DFT results

We ran DFT (r2SCAN) on TiNbIr6 [No. 123] and found that its basal-plane ρ_e-ph at 300 K is 10.05 μΩ-cm, its c-axis electron-phonon resistivity at 300 K is 11.57 μΩ-cm, its electron-phonon interaction constant lambda is 0.282 and its 300 K electron mean free path is 11.73 nm. When Mo3Cu2Al [No. 123] is calculated with DFT (r2SCAN) (remark: doubtful), the basal-plane ρ_e-ph at 300 K is 15.54 μΩ-cm, the c-axis electron-phonon resistivity at 300 K is 55.36 μΩ-cm, the electron-phonon interaction constant lambda is 0.475 and the 300 K electron mean free path is 6.516 nm. When Be [No. 194] is calculated with DFT (r2SCAN), the basal-plane ρ_e-ph at 300 K is 3.059 μΩ-cm, the c-axis electron-phonon resistivity at 300 K is 4.008 μΩ-cm, the electron-phonon interaction constant lambda is 0.177 and the 300 K electron mean free path is 63.11 nm. Experimentally, Be (P63/mmc) has a resistivity of 3.21 μΩ cm (in the basal plane, 293 K, critical evaluation of published data), a resistivity of 3.57 μΩ cm (along c, 298 K) and an electron–phonon coupling constant of 0.24 (empirical value). When Ti2Si [No. 129] is calculated with DFT (PBEsol), the basal-plane ρ_e-ph at 300 K is 38.12 μΩ-cm, the c-axis electron-phonon resistivity at 300 K is 60.79 μΩ-cm, the electron-phonon interaction constant lambda is 0.488 and the 300 K electron mean free path is 3.457 nm.